First-principles data

Within r2SCAN, AuSiP (R3m) is found to have an electron effective mass of 0.16 m₀. CdBi$_{2}$S$_{4}$ (C2/m) was studied in r²SCAN+rVV10, where its electron effective mass equals 0.31 m₀. Within r2SCAN, luzonite-type InGa3P4 (P-43m) is found to have an electron effective mass of 0.18 m₀. N$_{2}$H$_{8}$NbCl$_{6}$ (Fm$\bar{3}$m) was studied in r²SCAN+rVV10, where its electron effective mass equals 2.40 m₀. Ti3O5(SeO3) (P1) was studied in r2SCAN, where its electron effective mass equals 2.20 m₀. CaC$_{2}$-III (C2/m) was studied in MS2, where its electron effective mass equals 0.51 m₀. Within r2SCAN, K5TlF8 (I-4) is found to have an electron effective mass of 1.20 m₀. VMnCs$_{2}$S$_{4}$ (Fddd) was studied in r²SCAN+rVV10, where its electron effective mass equals 2.60 m₀. Within r²SCAN+rVV10, PuAg$_{2}$Rb$_{2}$Te$_{4}$ (C2/m) is found to have an electron effective mass of 4.20 m₀. Within r²SCAN+rVV10, Bi2S3 (R-3m) is found to have an electron effective mass of 0.26 m₀. Experimentally, Bi2S3 (Pnma) has an electron mass of 0.76 m_e (polycrystal, 3.4e+19 carriers per cm³, 295 K). Within r2SCAN, CdPbF$_{6}$ (P$\bar{3}$1c) is found to have an electron effective mass of 0.62 m₀. In2Si2O7 (C2/m) (at 3 GPa) was studied in mBJ, where its electron effective mass equals 0.45 m₀. Within r²SCAN+rVV10, AcHIBr (R3m) is found to have an electron effective mass of 0.64 m₀. Within r2SCAN, InMgFrF$_{6}$ (Imma) is found to have an electron effective mass of 0.57 m₀. Sn$_{3}$Ba$_{4}$O$_{10}$ (Cmce) was studied in r2SCAN, where its electron effective mass equals 0.41 m₀. Within r²SCAN+D3(BJ), In2Al2SSe3 (Cm) (remark: doubtful) is found to have an electron effective mass of 0.48 m₀. AgIn4AlTe8 (P-42m) was studied in PBEsol, where its electron effective mass equals 0.08 m₀. MgMnF4 (P21/c) was studied in r²SCAN+U, where its electron effective mass equals 0.56 m₀. Hf$_{2}$LaKO$_{6}$ (P4/mmm) was studied in LDA, where its electron effective mass equals 1.00 m₀. Within rVV10, C$_{2}$H$_{7}$N$_{3}$O$_{2}$ (P$\bar{1}$) (under an applied pressure of 1 GPa) is found to have an electron effective mass of 3.10 m₀. C$_{18}$H$_{12}$CrF$_{6}$ (P$\bar{1}$) was studied in r²SCAN+rVV10, where its electron effective mass equals 1.60 m₀. Within optB88-vdW, ScCuBrI$_{3}$ (P1) (remark: doubtful) is found to have an electron effective mass of 2.43 m₀. Within r²SCAN+rVV10, C$_{8}$H$_{11}$BO$_{4}$ (P$\bar{1}$) is found to have an electron effective mass of 3.60 m₀. K2CaCu6O2(AsO4)4 (C2) was studied in r2SCAN, where its electron effective mass equals 6.20 m₀.